BaLaAgS3 (space group Cmcm), -3% uniaxial strain along [001]
functional: GGA-PBEsol
volume: 25 Å³ per atom

Ni5AuAl6 (space group Cmmm)
functional: r²SCAN
bare plasma frequency ωpl: 6.72 eV
RMS Fermi velocity: 7.96 ×10⁵ m/s
product of resistivity and mean free path: 8.89 ×10⁻¹⁶ Ω m²
lowest Drude plasma frequency: 6.64 eV
maximum plasma frequency: 6.83 eV
ρλ along the most favorable axis: 8.65 ×10⁻¹⁶ Ω m²

Sr6Rh5O15 (space group R32)
functional: r²SCAN
maximum local spin magnetic moment μ_spin within a sphere: 0.49 μ_B

ordered Zr1.5Ti0.5Pd (space group Cmmm)
functional: r²SCAN
magnitude of CQ(Pd): 97.9 MHz
maximum palladium nuclear quadrupole resonance (NQR) frequency: 28.4 MHz

ZnAl2O4(100) (Fd-3m) covered by In(101) (I4/mmm), lattice match 4
functional: r²SCAN+rVV10 with HSE06 band edges
remark: this method failed a lab check: a barrier's change between two metals on one substrate
Schottky barrier to the conduction band: 2.22 eV
Schottky barrier to the valence band: 3.82 eV

VGe2 (space group I4/mcm)
functional: r²SCAN
main component Vzz of the EFG tensor at V: -3.66 ×10²¹ V/m²
vanadium electric field gradient (EFG) asymmetry parameter: 0.00
magnitude of CQ(V): 4.61 MHz
maximum vanadium nuclear quadrupole resonance (NQR) frequency: 0.987 MHz
main component Vzz of the EFG tensor at Ge: -15.2 ×10²¹ V/m²
germanium electric field gradient (EFG) asymmetry parameter: 0.09

CuSnSb2 (space group I-42d), 121Sb Mössbauer spectrum
functional: r²SCAN+rVV10
Sb isomer shift relative to InSb: -0.52 mm/s
Sb quadrupole interaction eQV_zz: 9.10 mm/s
main component Vzz of the EFG tensor at Sb: -20.8 ×10²¹ V/m²
antimony electric field gradient (EFG) asymmetry parameter: 0.66

In2CaGe (space group Fm-3m)
functional: HSE06
lowest zone-center optical phonon frequency (negative if imaginary): 80.00 1/cm

indium metaphosphate (InP3O9) (space group Cc)
functional: r²SCAN
formation enthalpy: -2.3 eV per atom

ordered Cd0.125Hg0.5Zn0.375Te (space group Cmm2), Zn_Hg^{0} (site 1 of 3), 32-atom cell
functional: DD-r²SCANH
theoretical largest energy gap near the Fermi level: 0.948 eV
theoretical E_LUMO − E_HOMO: 0.948 eV

CePtH5 (space group Imm2)
functional: r²SCAN
average volume of cerium atoms by Bader partitioning: 19.8 Å³
average volume of platinum atoms by Bader partitioning: 21.4 Å³
average volume of hydrogen atoms by Bader partitioning: 6.2 Å³

RbBaMnO4 (210) (space group Pnma), O-terminated, with O beneath
functional: r²SCAN+U
out-of-plane displacement of outer oxygen atoms (positive away from the slab centre): -0.21 Å

Nb6Mo (space group C2/m)
functional: PET-OMat-S (machine-learned potential)
Voigt–Reuss–Hill shear modulus: 14.12 GPa
polycrystalline Young's modulus (Hill): 41.29 GPa
polycrystalline Poisson's ratio ν (Hill average): 0.462
polycrystalline longitudinal sound velocity: 4.787 km/s
polycrystalline shear wave velocity: 1.277 km/s
Debye temperature (elastic): 165.8 K

K3Ag2PdCl9 (space group P-3m1)
functional: r²SCAN+rVV10
main component Vzz of the EFG tensor at Ag: 0.50 ×10²¹ V/m²
silver electric field gradient (EFG) asymmetry parameter: 0.00

C8H9BF5NS (space group P-1)
functional: r²SCAN+rVV10
formation enthalpy: -0.5 eV per atom

FeAl(BO3)2 (space group R-3), at 300 K
functional: r²SCAN+U
grain-interior phonon thermal conductivity parallel to a at 100 nm grain size: 14 W/(m·K)
lattice contribution to the thermal conductivity along b within one grain of size 100 nm: 14 W/(m·K)
c-axis κph within one 100 nm crystallite: 11 W/(m·K)

Li4Ag4Au (space group I4/mmm)
functional: r²SCAN
formation enthalpy: -0.2 eV per atom

Sr2AuO3 (space group Immm)
functional: r²SCAN
remark: metallic, and in good metals electrons carry most of the heat
K/μ: 2.16
longitudinal sound velocity: 4.64 km/s
shear sound velocity: 2.49 km/s
average elastic wave velocity vm: 2.78 km/s
characteristic Debye temperature Θ: 328 K
κL,min: 0.84 W/(m·K)

Nb2GaSb3 (space group P-4m2)
functional: r²SCAN
NN Ga–Sb separation: 2.71 Å
NN Nb–Ga separation: 2.86 Å
NN Nb–Sb separation: 2.86 Å

NiPtTeO6 (space group P42nm)
functional: r²SCAN+U shifted to the HSE06 gap
index of refraction at 589 nm for light polarized perpendicular to the c-axis: 2.42
refractive index for 589 nm light polarised parallel to the c-axis: 2.65

NaGaSnO4 (space group I-4)
functional: GGA-PBEsol
Debye temperature (elastic): 277.2 K

Bi2Se2Te (space group R3m), +2% biaxial strain in the (0001) plane
functional: PBE0
theoretical band gap: 1.2 eV
measured: unstrained Bi2Se2Te (alloy, R-3m): band gap = 0.25 eV (ARPES at 10-80 K)

C16H10ZnN4O2 (space group P-1), at 2 GPa
functional: DD-RSH-CAM
theoretical band gap: 4.4 eV

SbPSe (space group P4/nmm)
functional: LDA
formation enthalpy: 0.1 eV per atom

Cs4IrO6 (space group R-3c)
functional: r²SCAN
volume: 22 Å³ per atom

LaPdAuAl2 (space group P4/nmm)
functional: r²SCAN
PDOS(EF) of lanthanum 5d orbitals per eV per atom of La: 1.19
PDOS(EF) of lanthanum 4f orbitals per eV per atom of La: 0.10
PDOS(EF) of palladium 4d orbitals per eV per atom of Pd: 0.22
PDOS(EF) of gold 5d orbitals per eV per atom of Au: 0.12
PDOS(EF) of aluminum 3p orbitals per eV per atom of Al: 0.72

AgNiSb2 (space group P-3m1)
functional: vdW-DF3-opt2
near-Fermi-level density of states (DOS, window half-width ≈ 0.2 eV): 0.360 states/eV per atom
average vF: 7.406 10⁵ m/s

C10H4BrFO3 (space group P212121)
functional: r²SCAN+rVV10
NN C–H separation: 1.08 Å
NN C–O separation: 1.22 Å
NN C–F separation: 1.33 Å
nearest-neighbour C–C distance: 1.36 Å
NN C–Br separation: 1.88 Å

AlBN2 (space group R3m), +3% biaxial strain in the (0001) plane
functional: r²SCAN
volume: 9 Å³ per atom

defect chalcopyrite cadmium indium selenide
functional: r²SCAN+rVV10
energy offset between the first and second valence bands: 0.00 eV

strontium stannate (SrSnO3) (space group C2/c)
functional: r²SCAN
conduction-band effective mass: 0.41 mₑ

Ta3HfC4 (space group Pmmm)
functional: LDA
formation enthalpy: -0.8 eV per atom